Computed values

Formula	Symmetry	System	Theory	Remark	Highest optical phonon frequency at Γ [cm⁻¹]	expt.
AlZnNi₃Ca	P2/m	-	PET-OMat-S (machine-learned potential)	without LO-TO splitting	359	-
Al₄N₃P	Amm2	-	vdW-DF2	without LO-TO splitting	626	-
Ir₂Ti₂Eu	I4/mmm	-	r²SCAN	without LO-TO splitting	289	-
Ga5Au2SnSb	Imm2	-	PET-OMat-S (machine-learned potential)	without LO-TO splitting	157	-
In₂Ag₂Au₃	P1̄	-	PET-MAD-S 1.6 (machine-learned potential)	without LO-TO splitting	132	-
ordered Hf₀.₂₅Zr₀.₂₅Ti₀.₅NiGe	Pm	-	HSE	without LO-TO splitting	298	-
dipotassium manganate (K₂MnO₄)	Pnma	-	r²SCAN+U	without LO-TO splitting	950	-
NbNi2	I4/mmm	-	PET-OMat-S (machine-learned potential)	without LO-TO splitting	232	-
4Hb-tantalum disulphide	-	+1% biaxial strain in the (0001) plane	r²SCAN+D3(BJ)	without LO-TO splitting	397	unstrained TaS2 (2H, P63/mmc): highest zone-centre phonon 404 cm⁻¹ (single crystal, 300 K, Raman spectroscopy)
ordered Sc₀.₅Al₀.₂₅Ga₀.₂₅N	C2/m	-1.2% biaxial strain in the (001) plane	GGA-PBEsol	without LO-TO splitting	674	-
ordered TaVGe₀.₅Si₀.₅	P4mm	-	GGA-PBEsol	without LO-TO splitting	420	-
Cr3Ge	Pm-3n	-1% biaxial strain in the (001) plane	PET-OMAD-S (machine-learned potential)	without LO-TO splitting	342	-